Calculated properties

formula; symmetry; case; functional; V/N [Å3/atom]; experimental value
tetragonal BaSb2O6; P4/mmm, no. 123; biaxially strained by +2% in the (001) plane; DFT (r2SCAN); 14; unstrained BaSb2O6 (P-31m): volume = 15.59 Å³/atom (294 K, diffraction)
hexagonal SnCa2; P6_3/mmc, no. 194; -; DFT (r2SCAN); 30; -
monoclinic Ac2PbBr8; C2/m, no. 12; -; r2SCAN+rVV10; 34; -
trigonal ZrLu2N3; P-3m1, no. 164; -; mBEEF; 13; -
Y2C electride; R-3m; -; HSE06+D3; 22; volume = 22.71 Å³/atom (diffraction)
CsMoTeO6; P312; -; SOGGA; 18; -
monoclinic ZnBa2Si2; C2/m, no. 12; -; DFT (r2SCAN); 28; -
Cu2GeS2Te; Cm; -; DFT-PBEsol; 20; -
Mo(Se1−xOx)2 (x = 0.0715); R3m, no. 160; disordered solid solution; r2SCAN+rVV10; 20; -
MgSiTeO5; P-1; -; r2SCAN+rVV10; 13; -
trigonal NpInCsBr6; P312, no. 149; -; r2SCAN+U; 46; -
tetragonal CuPd4Sc5; P4/mmm, no. 123; -; DFT (r2SCAN); 18; -
orthorhombic Al2MgS4; Imma, no. 74; -; DFT (r2SCAN); 23; Al2MgS4 (Pnma): volume = 19.10 Å³/atom (diffraction)
trigonal Sn2PbSe3; P-3m1, no. 164; -; N12; 27; -
trigonal AlZnNi4Zr2; P-3m1, no. 164; -; BEEF-vdW; 15; -
trigonal Ga4NP3; P3m1, no. 156; under an applied pressure of 6 GPa; GFN1-xTB (tight binding); 19; -
YZnIn2; C2/m; -; DFT (r2SCAN); 22; -
hexagonal AuLaO2; P6_3/mmc, no. 194; -; DFT (r2SCAN); 19; -
hexagonal BiPbRb; P6_3mc, no. 186; -; r2SCAN+D3(BJ); 42; -
orthorhombic Be(HCO3)2; C222_1, no. 20; -; r2SCAN+rVV10; 10; -
tetragonal Si; P4_2/mnm, no. 136; -; SCC-DFTB (tight binding); 23; Si (Fd-3m): volume = 20.02 Å³/atom (diffraction)
hexagonal Ru6Ti6AsP5; P-62m, no. 189; -; DFT (r2SCAN); 14; -
monoclinic C6H10GdN3O11P2; C2/c, no. 15; -; r2SCAN+rVV10; 10; -
monoclinic UCdNa2Br8; P2/m, no. 10; -; r2SCAN+U; 33; -
tetragonal Cu2SrO2; I4_1/amd, no. 141; biaxially strained by +0.5% in the (001) plane; PET-OMAD-S (machine-learned potential); 14; -
monoclinic La2SbSe; C2/m, no. 12; -; MACE-MPA-0 (machine-learned potential); 32; -
monoclinic ZnAuCa3; C2/m, no. 12; -; DFT (r2SCAN); 29; -
LaYNiIr; Amm2; -; DFT (r2SCAN); 22; -
rhombohedral SnPb3STe3; R3m, no. 160; -; DFT (r2SCAN); 32; -
triclinic C4H12I4N2; P-1, no. 2; -; r2SCAN+D3(BJ); 14; volume = 14.31 Å³/atom (85 K, diffraction)
trigonal CaBa2O3; P-3m1, no. 164; -; DFT (r2SCAN); 19; -
CaLa2C; P-3m1; -; DFT (r2SCAN); 32; -